alpha-aluminum hydride (AlH3), P = 6 GPa; DFT-LDA; frequency of the lowest Γ-point optical mode (negative values denote imaginary frequencies) 285.6 cm-1; mean linear thermal expansivity at room temperature 4.874 ×10⁻⁶ K⁻¹; basal-plane linear expansion coefficient α⊥ at room temperature 5.134 ×10⁻⁶ K⁻¹; αc at room temperature 4.353 ×10⁻⁶ K⁻¹; Grüneisen γ(300 K) 0.452; Cp at room temperature 37.276 J/(mol K) [experiment: AlH3 (R-3c) at ambient pressure: heat capacity 40.2 J/(mol K) (single crystal, 298 K)]
tetragonal BaRu4Sn2 (I4/mcm, No. 140), element: Sn; PET-MAD, harmonic, on a structure that the potential relaxed and DFT didn't; upper-to-lower edge frequency ratio of the lowest phonon band gap (machine-learning potential, 1 if no gap) 1; ZPE (MLIP) 24.5 meV/atom; harmonic lattice entropy at 298 K from ML force field phonons 273.0 J/(mol K); average vibrational frequency of Sn from a machine-learning potential 123 cm-1; mean force constant of Sn from a machine-learned potential 125 N/m; single-axis rms vibrational amplitude of tin at 0 K with a machine learning interatomic potential 0.0378 Å
hexagonal close-packed technetium (Tc); DFT (PBEsol); frequency of the lowest Γ-point optical mode (negative values denote imaginary frequencies) 51.61 cm-1; mean linear thermal expansivity at room temperature 7.030 ×10⁻⁶ K⁻¹; basal-plane linear expansion coefficient α⊥ at room temperature 7.377 ×10⁻⁶ K⁻¹; αc at room temperature 6.336 ×10⁻⁶ K⁻¹; Grüneisen γ(300 K) 2.415; Cp at room temperature 24.65 J/(mol K) [experiment: linear thermal expansion coefficient 8.06 10⁻⁶/K (hcp), linear thermal expansion coefficient 8.1 10⁻⁶/K (300 K, average over crystal axes), linear thermal expansion coefficient 7.06 10⁻⁶/K (hcp, along c), heat capacity 23.8 J/(mol K) (hcp)]
triclinic F3O3PTi (P-1, No. 2); a learned potential, harmonic, on a structure that the potential relaxed and DFT didn't; upper-to-lower edge frequency ratio of the lowest phonon band gap (machine-learning potential, 1 if no gap) 1.01; ZPE (MLIP) 84.0 meV/atom; harmonic lattice entropy at 298 K from ML force field phonons 151.2 J/(mol K)
trigonal BeMgTe3Zn (P3m1, No. 156); PET-OMAD-S (machine-learned potential); entropy at 298.15 K 216.12 J/(mol K)
trigonal Li2MnF6 (lithium hexafluoromanganate(IV)) (P321, No. 150); harmonic phonons (r2SCAN+U, with PBEsol+U's Born charges); first phononic bandgap edge ratio f_upper/f_lower from r2SCAN+U (1 when there is no gap) 1.19; vibrational zero-point energy at the r2SCAN+U level 61.9 meV/atom; r2SCAN+U vibrational entropy S_vib at 298 K 178.2 J/(mol K); r2SCAN+U harmonic constant-volume heat capacity at 298 K 178.2 J/(mol K)
Dy2Pt4Ga3 (Cmce); r2SCAN, harmonic; ratio of the frequencies just above and just below the lowest phonon gap in r2SCAN (1 for a gapless spectrum) 1.15; DFT-r2SCAN zero point energy 22.4 meV/atom; DFT (r2SCAN) vibrational entropy at T = 298 K 376.2 J/(mol K)
chalcopyrite silver indium sulfide (AgInS2); DFT (PBEsol); frequency of the lowest Γ-point optical mode (negative values denote imaginary frequencies) 31.80 cm-1; mean linear thermal expansivity at room temperature 2.981 ×10⁻⁶ K⁻¹; Grüneisen γ(300 K) 0.351; Cp at room temperature 92.56 J/(mol K); entropy at 298.15 K 150.52 J/(mol K)
tetragonal AgTb2Zn (P4/mmm, No. 123); PBEsol, harmonic; PBEsol vibrational entropy S_vib at 298 K 189.2 J/(mol K); lowest cell-doubling zone-boundary phonon frequency from PBEsol (imaginary frequencies given as negative) 30 cm-1; highest Γ-point phonon frequency without LO-TO splitting (PBEsol) 129 cm-1; centroid of the PBEsol phonon density of states 91 cm-1; harmonic ZPVE at the GGA-PBEsol level 17.0 meV/atom; ω_upper/ω_lower for the first phonon band gap (PBEsol, 1 if none) 1
AlB2-type zirconium diboride (ZrB2); DFT (PBEsol); frequency of the lowest Γ-point optical mode (negative values denote imaginary frequencies) 461.9 cm-1; mean linear thermal expansivity at room temperature 4.672 ×10⁻⁶ K⁻¹; basal-plane linear expansion coefficient α⊥ at room temperature 4.063 ×10⁻⁶ K⁻¹; αc at room temperature 5.891 ×10⁻⁶ K⁻¹; Grüneisen γ(300 K) 1.333; Cp at room temperature 48.21 J/(mol K) [experiment: linear thermal expansion coefficient 5.9 10⁻⁶/K (300 to 1300 K), linear thermal expansion coefficient 6.8 10⁻⁶/K (hexagonal, in the basal plane, 298 to 1273 K), linear thermal expansion coefficient 5.9 10⁻⁶/K (hexagonal, along c, 298 to 1273 K), heat capacity 48.37 J/(mol K) (AlB2 type, 298 K)]
hexagonal Na3Sb (P63/mmc); DFT (PBEsol); mean linear thermal expansivity at room temperature 26.70 ×10⁻⁶ K⁻¹; basal-plane linear expansion coefficient α⊥ at room temperature 31.47 ×10⁻⁶ K⁻¹; αc at room temperature 17.14 ×10⁻⁶ K⁻¹; Grüneisen γ(300 K) 1.175; Cp at room temperature 99.44 J/(mol K); entropy at 298.15 K 170.92 J/(mol K) [experiment: standard entropy 176.2 J/(mol K) (298 K)]
CaCd2Sb2 (P-3m1), temperature: 600; self-consistent phonons (a learned potential corrected by r2SCAN, on DFT's structure as the potential relaxed it when warm); lowest static phonon frequency in the supercell at 600 K (SCPH, r2SCAN-corrected potential) 17 cm-1; static ω of the softest cell-doubling phonon (T = 600 K, SCPH, r²SCAN-corrected ML potential) 27 cm-1; static frequency of the lowest Γ-point optical phonon at 600 K from SCPH with an r2SCAN-corrected potential 45 cm-1; degree of anharmonicity at 600 K (SCPH, machine-learned potential corrected to r2SCAN) 0.40; vibrational free energy at 600 K from SCPH with an r2SCAN-corrected potential -231.4 meV/atom; vibrational entropy at 600 K by SCPH in a potential corrected to r2SCAN 311.5 J/(mol K)
KTlMg2F6 (Fm-3m); a learned potential, quasi-harmonic to first order, at constant pressure, on a structure that the potential relaxed and DFT didn't; heat capacity at constant pressure at 300 K by a learned potential 224 J/(mol K)
tetragonal SrHCl (strontium hydride chloride) (P4/nmm, No. 129); DFT (PBEsol); mean linear thermal expansivity at room temperature 19.83 ×10⁻⁶ K⁻¹; Grüneisen γ(300 K) 1.608; Cp at room temperature 56.58 J/(mol K); entropy at 298.15 K 77.04 J/(mol K)
InP (indium phosphide), P = 4 GPa; DFT-LDA; mean linear thermal expansivity at room temperature 1.859 ×10⁻⁶ K⁻¹; Grüneisen γ(300 K) 0.317; Cp at room temperature 44.46 J/(mol K); entropy at 298.15 K 62.70 J/(mol K) [experiment: InP (F-43m) at ambient pressure: linear thermal expansion coefficient 4.75 10⁻⁶/K (288 to 923 K), Grüneisen parameter 0.6 (high-temperature value, thermal expansion), heat capacity 45.4 J/(mol K) (298.15 K, evaluated compilation), standard entropy 59.8 J/(mol K) (298.15 K, evaluated compilation)]
monoclinic Ba(SCN)2 (barium thiocyanate) (C2/m, No. 12); a learned potential, harmonic, on a structure that the potential relaxed and DFT didn't; upper-to-lower edge frequency ratio of the lowest phonon band gap (machine-learning potential, 1 if no gap) 2.17; ZPE (MLIP) 81.8 meV/atom; harmonic lattice entropy at 298 K from ML force field phonons 198.1 J/(mol K)